Calculated properties

Task: estimate the HSE06 result for MnBeZn2O4 (I-42m) (-2.4% [110] uniaxial strain).
Answer: calculated Eg 2.18 eV

Q: What does HSE06 give for NdPS (Pnma) (remark: 4f levels left out)?
A: The calculated Eg is 0.76 eV.

Q: What does LDA give for NiRu2Cu5 (Pmmm)?
A: The calculated Eg is 0.00 eV.

Task: estimate the DD-RSH-CAM result for YAlN2 (P3m1).
Answer: calculated Eg 3.11 eV

Q: What does HSE06 give for RbMoO(PO4)Cl (P4/nmm)?
A: The calculated Eg is 2.85 eV.

Q: What does HSE06 give for C2H9Cl2NNiO4 (P21)?
A: The calculated Eg is 5.19 eV.

Q: What does HSE06 give for TlAgS (Pnma)?
A: The calculated Eg is 1.07 eV.

Task: estimate the GGA-PBEsol result for CuCd2GaSe4 (I-4) (-1.2% biaxial strain in the (110) plane) (remark: doubtful: the gap is so narrow that the bands may be crossed or inverted).
Answer: calculated Eg 0.08 eV

Task: estimate the optB86b-vdW result for Sc3HfZr2Ru6 (Immm).
Answer: calculated Eg 0.00 eV

Q: What does HSE06 give for FeInGaO4 (Imma)?
A: The calculated Eg is 1.24 eV.

When Zn4B6O13 (I-43m) is measured, the band gap is 5.82 eV (powder, absorption spectroscopy).
Task: estimate the HSE06 result for Zn4B6O13 (I-43m).
Answer: calculated Eg 5.46 eV

Task: estimate the HSE12s result for a (100) slab of Sc5SiSe4 (around 9 Å thick, {310} surface in the parent cubic setting, substitutional Te on the outermost Se sites).
Answer: calculated Eg 0.00 eV